Computed values

Eu5Pd2 in C2/c, 151Eu Mössbauer spectrum
functional: DFT (r2SCAN)
mean isomer shift δ with respect to EuF3: -4.9 mm/s

Cd0.6875Hg0.3125S–InP heterointerface, coherently strained to (110)-oriented InP
functional: HSE06 + SOC
remark: this method failed a lab check: barrier for electrons
conduction-band offset (InP minus Cd0.6875Hg0.3125S): 0.493 eV

AlB4Cr3 in Pmmm
functional: DFT (r2SCAN)
total solar absorptance of an opaque surface: 46 %
T_vis of a 10 nm film: 24 %
spectral extent of optical hyperbolicity: 0.00 eV
avg. Im ε_inter for λ from 800 to 2500 nm: 44

half-Heusler BiHfRh, valence-band holes
functional: r²SCAN + SOC
remark: The undoped crystal's own electrons and holes change the coefficient by 10 μV/K or more up to 10¹⁸ per cm³ at 600 K and up to 10¹⁹ at 900 K, and the second set's often at heavier doping and lower temperature too. Those values hang on the gap, and on giving electrons and holes the same relaxation time. HSE06 gives these bands a gap of 0.76 eV
peak relaxation-time-normalized power factor at 300 K: 8.3 ×10¹⁰ W/(m K² s)
peak relaxation-time-normalized power factor at 600 K: 27 ×10¹⁰ W/(m K² s)
peak relaxation-time-normalized power factor at 900 K: 54 ×10¹⁰ W/(m K² s)

HMnO10P3Rb in C2
functional: hybrid DFT (HSE06)
calculated energy band gap: 2.9 eV

rock-salt MgO, vacancy on the Mg sublattice neighboring Na incorporated on the Mg sublattice (V_Mg–Na_Mg)
functional: hybrid DFT (HSE06)
(−2/−3) triple acceptor level above the valence band: 1.76 eV
(−2/−3) triple acceptor level below the conduction band: 4.78 eV

SrZrO3–Sr0.5Ba0.5ZrO3 heterointerface, coherently strained to (001)-oriented SrZrO3
functional: a dielectric-dependent hybrid + SOC
valence-band offset (SrZrO3 minus Sr0.5Ba0.5ZrO3): -0.059 eV
calculated band gap Eg of SrZrO3: 5.925 eV
calculated band gap Eg of Sr0.5Ba0.5ZrO3: 5.488 eV

Sc2Rh in I4/mcm
functional: DFT (r2SCAN)
calculated energy band gap: 0.0 eV

IrLaZn3 in Cmcm
functional: DFT (r2SCAN)
electronic density of states N(EF) with SO coupling: 0.46 per eV per atom
binding energy per atom relative to free atoms (SOC included): 3.38 eV per atom

CeCl6Co in P-1
functional: r²SCAN+U+rVV10 shifted to the HSE06 gap
refractive index n (λ → ∞): 2.00
ε∞: 4.00
refractive index at 589 nm: 2.14
optical birefringence (λ → ∞): 0.149
optical anisotropy Δn (589 nm): 0.214
direct-transition absorption onset at α = 1 × 10⁴ cm⁻¹: 2.70 eV

C2H5BrN6PbS in P21/c
functional: r²SCAN + SOC
spin splitting ΔEVB: 0.00 meV
valence-band linear Rashba/Dresselhaus spin-splitting coefficient: 0.00 eV Å
conduction-band spin splitting Δc: 0.00 meV
linear spin-splitting coefficient of the conduction band: 0.00 eV Å

CaCuGeSi2Sr in Fmmm, (001) surface plane, top layer 2 Ca, then Ge and, on the other side, top layer Ge, then Cu
functional: DFT (r2SCAN)
surface energy averaged over both terminations: 1.28 J m⁻²
mean tensile surface stress averaged over in-plane directions: 0.2 N/m

TiTaSb in I4/mmm, (001) surface, 7.1 Å film
functional: DFT (r2SCAN)
surface energy γ: 0.8 J m⁻²

KCaAsO4·8H2O in Amm2
functional: r²SCAN+rVV10
3p orbital population per K atom (occupied states): 6.0
DOS-weighted average of E − E_VBM over occupied K 3p states: -10.05 eV
1s orbital population per H atom (occupied states): 0.4
DOS-weighted average of E − E_VBM over occupied H 1s states: -6.21 eV
4s orbital population per As atom (occupied states): 0.5
DOS-weighted average of E − E_VBM over occupied As 4s states: -7.61 eV

ScCo2In in Fm-3m, (311) surface
functional: DFT (r2SCAN)
surface energy γ: 1.7 J m⁻²

MnPd8Te2 in C2/m
functional: DFT (r2SCAN)
G-modulus: 31 GPa
Young's modulus of elasticity: 86 GPa

Fe2Pt9In in P4/mmm
functional: DFT (r2SCAN)
average Bader charge of Fe: 1.06 e
average Bader charge of Pt: -0.36 e
average Bader charge of In: 1.12 e

CoFe2 in P4/mmm
functional: DFT (r2SCAN)
formation energy from the elements: -0.2 eV per atom

RuAsTe in P21/c, at 600 K
functional: DFT (r2SCAN)
lattice thermal conductivity along the a axis: 8.8 W/m·K
κL along b: 9.3 W/m·K
c-axis lattice thermal conductivity: 9.6 W/m·K

Mg2Co3Ga4 in Fmmm
functional: DFT (r2SCAN)
net magnetization: 0.0 μ_B/atom

CdCu2GeS3Te in Cm, vacancy on the Cu sublattice (V_Cu)
functional: r²SCAN with HSE06 band edges
(0/−1) acceptor level above the valence band: 0.05 eV
(0/−1) acceptor level below the conduction band: 1.15 eV

NTi2 in P-3m1
functional: PBEsol+DMFT
largest lasting magnetic moment of any d shell in the paramagnetic regime: 0.146 μB
maximum instantaneous local moment of a d shell: 1.539 μB
quasiparticle mass enhancement factor m*/mb: 1.186

LiPdV2 in P4/mmm
functional: DFT (r2SCAN)
remark: doubtful: the cell is unstable against strain in DFT
stiffness matrix element C11: 120.9 GPa
stiffness matrix element C12: 187.8 GPa
stiffness matrix element C13: 103.3 GPa
stiffness matrix element C33: 211.3 GPa
stiffness matrix element C44: 65.16 GPa

Ba3O7Ti2 in I4/mmm
functional: hybrid DFT (HSE06)
calculated energy band gap: 3.4 eV

Cu2S3Si in Cmc21
functional: AMSET (on r²SCAN's bands)
electron mobility (μe) of the cell's absorber: 200.0 cm²/Vs
hole mobility in the cell: 139.4 cm²/Vs

AlCdSSb in Pca21, gap: G0W0, wavelength: 589, thickness: 30
functional: r²SCAN with independent particles and G0W0's gap, at long wavelengths
zero-frequency IPA refractive index n(0): 2.71
independent-particle birefringence Δn in the long-wavelength limit: 0.125

Cs in Im-3m
functional: B3LYP
remark: from a calculation that gave no moduli
stiffness matrix element C11: 1.4 GPa
stiffness matrix element C12: 2.0 GPa
stiffness matrix element C13: 2.0 GPa
stiffness matrix element C33: 1.4 GPa
stiffness matrix element C44: 1.3 GPa
stiffness matrix element C66: 1.3 GPa
observed: C11 2.5 GPa (bcc, 298 K), C12 2.06 GPa (cubic, single crystal, 78 K), C44 1.48 GPa (bcc, single crystal, 78 K)

LaNiO3 in Pm-3m
functional: r²SCAN+U
compression modulus: 192 GPa
observed: LaNiO3 (R-3c): bulk modulus 188 GPa (powder, room-temperature measurement)

CoIr2Sc3Sn3 in P-62m, neutral Sn-on-Ir antisite defect (Sn_Ir), supercell size: 27 atoms
functional: DFT (r2SCAN)
spin polarisation near the Fermi level: 0.09 %
total magnetic moment per cell: 0.975 μB
maximum spin magnetic moment on a single atom: 0.888 μB

N2ScTa in P63/mmc
functional: DFT (r2SCAN)
formation energy from the elements: -1.9 eV per atom

CoGeTi4 in P4/mcc
functional: DFT (r2SCAN)
interband ε2 at 3 eV: 20
interband ε2 at 5 eV: 9.8

K2AuLiTe2 in C2/m
functional: PET-OMat-S (machine-learned potential)
minimum optical phonon frequency ω_min at the Γ point (imaginary modes negative): 18.20 cm-1